crystal; symmetry; system; functional; computed minimum direct band gap [eV]; lab value
Zn4Cd6SeSTe8; P1, #1; +1% biaxial strain in the (001) plane; DFT-HSE06; 1.635; -
AlBN2; P3m1, #156; -; DD-r²SCANH; 7.272; -
Ga2BNP2; Cm, #8; -; DD-PBE0; 1.355; -
Cs2InCl5; P4/mmm; -; MN12-SX; 3.826; -
K2ScInO4; P-6m2, #187; +2% biaxial strain in the (0001) plane, other dimensions held; GLLB-SC; 4.776; -
Pb3CdS4(100) slab; Imm2, #44; 4.1 Å film; HSE12+SOC; 2.977; -
hexagonal ZnTe; P63mc, #186; -; DFT-HSE06; 2.252; ZnTe (P63mc): band gap 2.3 eV (nanostructure, micro-photoluminescence of single nanowires at room temperature)
rock-salt MgSe; Fm-3m; +1.8% shear strain between [110] and [001]; GW (G₀W₀@PBE); 3.764; unstrained MgSe (zinc blende, F-43m): band gap 4.05 eV (300 K)
FrK4Br5; Immm; -; DFT-r2SCAN; 4.697; -
Sr2BiSbO4BrCl; Pm, #6; at 4 GPa; WC; 3.513; -
CsRbLiRhBr6; P3m1; -1.5% biaxial strain in the (11-20) plane; B3PW91; 3.266; -
InTaO4; C2/m; -; AK13; 4.932; -
C6H8B2Te4; P-1, #2; at 2 GPa; DSH; 2.360; -
K3AsS4; I-42m, #121; -; evGW@r²SCAN; 5.512; -
C4H8I4Sn; P-421c, #114; at 3 GPa; r²SCAN+D3(BJ); 3.212; -
Cu4Zr2Te5S; Cm, #8; +3% biaxial strain in the (001) plane; GW (G₀W₀@r²SCAN); 0.909; -